Simulation summary

compound & symmetry & system & experiment & functional & remark & formation energy [eV per atom] \\
\hline
Hf1 Pd6 Ta1 & #123 & - & - & DFT (r2SCAN) & - & -0.7 \\
Ba2ZnZrS5 & Cmc21 & - & - & r2SCAN+rVV10 & - & -1.9 \\
CoPt & R-3m & - & CoPt (P4/mmm): formation enthalpy = -25 kJ/mol (thermochemical compilation) & DFT (r2SCAN) & - & 0.0 \\
Ac1 Eu1 S2 & #123 & - & - & r2SCAN+rVV10 & - & -2.4 \\
In1 Sb1 Se1 & #6 & - & - & r2SCAN+rVV10 & - & -0.4 \\
Bi1 F1 Te1 & #186 & - & - & hybrid DFT (HSE06) & doubtful: it includes the strain energy of another functional's geometry & -1.1 \\
YbFe2O4 & R-3m & - & - & r2SCAN0 & - & -2.6 \\
Ga1 Ir2 Sc6 & #71 & - & - & DFT (r2SCAN) & - & -0.7 \\
Fe1 K1 O3 Yb1 & #63 & - & - & r2SCAN+U & - & -2.3 \\
ZrGeSi & #63 & random alloy & - & DFT (r2SCAN) & - & -0.6 \\
Br1 O1 Ti1 & #59 & - & - & SCAN & - & -2.4 \\
Cu1 Se2 Sr1 & #63 & - & - & DFT (r2SCAN) & - & -1.2 \\